DFT results

LaAgIn3 [I4mm] was studied in r2SCAN, where its cell volume per atom equals 25.6 Å³/atom.

Within OFR2, tetragonal AgInSb [P4/nmm] is found to have a cell volume per atom of 24.7 Å³/atom.

trigonal RhIr₂Ga₆ [P-3m1] was studied in r2SCAN, where its cell volume per atom equals 16.8 Å³/atom.

tetragonal MnPtAu₂ [P4/mmm] was studied in LDA (remark: not the ground state), where its cell volume per atom equals 15.3 Å³/atom.

In the lab, W18O49 (P2/m) shows a volume of 13.16 Å³/atom (diffraction). Magnéli phase W₁₈O₄₉ was studied in LDA, where its cell volume per atom equals 12.9 Å³/atom.

tetragonal YPt₃P [P4mm] was studied in r2SCAN, where its cell volume per atom equals 17.4 Å³/atom.

Within r2SCAN, Bi3SbTe6 [P21/m] is found to have a cell volume per atom of 37.1 Å³/atom.

Within PET-OMat-S (machine-learned potential), Mo3MnSn2C2 [P3m1] is found to have a cell volume per atom of 14.3 Å³/atom.

As measured, Mn3AgN (Pm-3m) has a volume of 12.99 Å³/atom (diffraction). Within r2SCAN, antiperovskite Mn₃AgN is found to have a cell volume per atom of 13.0 Å³/atom.

Measurements on PtTe2 (P-3m1) find a volume of 24.43 Å³/atom (diffraction). rhombohedral PtTe₂ [R-3m] was studied in r²SCAN+rVV10, where its cell volume per atom equals 27.1 Å³/atom.

Within r2SCAN, monoclinic InGaTe₃ [Cc] is found to have a cell volume per atom of 34.7 Å³/atom.

Within r2SCAN, cubic Ti₃WN₄ [Pm-3m] is found to have a cell volume per atom of 9.6 Å³/atom.

orthorhombic TaWB [Cmcm] was studied in PBEsol, where its cell volume per atom equals 12.7 Å³/atom.

tetragonal CuMg₂AlTe₄ [I-42m] was studied in r²SCAN+rVV10, where its cell volume per atom equals 30.1 Å³/atom.

Within r²SCAN+rVV10, rhombohedral K₃Na₃PbI₈ [R-3m] is found to have a cell volume per atom of 39.7 Å³/atom.

Within PBEsol, Na2ScGaS4 [I-4] is found to have a cell volume per atom of 24.3 Å³/atom.

Within HSE06+D3, trigonal Sn₉W₄Se₄S₁₉ [P3] is found to have a cell volume per atom of 21.8 Å³/atom.

Within r2SCAN, triclinic SrI₄ [P-1] is found to have a cell volume per atom of 45.1 Å³/atom.

Within r2SCAN, Na3PS3 [P213] is found to have a cell volume per atom of 21.8 Å³/atom.

Within LDA, orthorhombic ordered TiGe₀.₅Si₀.₅ [Pmma] is found to have a cell volume per atom of 16.6 Å³/atom.

monoclinic SnSeO₅ [C2/c] was studied in LAK, where its cell volume per atom equals 14.4 Å³/atom.

Within r2SCAN, orthorhombic LaYTeO₆ [P2₁2₁2₁] is found to have a cell volume per atom of 14.3 Å³/atom.

tetragonal TiMo₃Sn₂ [P4₂/mmc] was studied in r2SCAN, where its cell volume per atom equals 17.3 Å³/atom.

rhombohedral ordered ZnIn₁.₅Ga₀.₅O₄ [R-3m] was studied in HSE06, where its cell volume per atom equals 12.1 Å³/atom.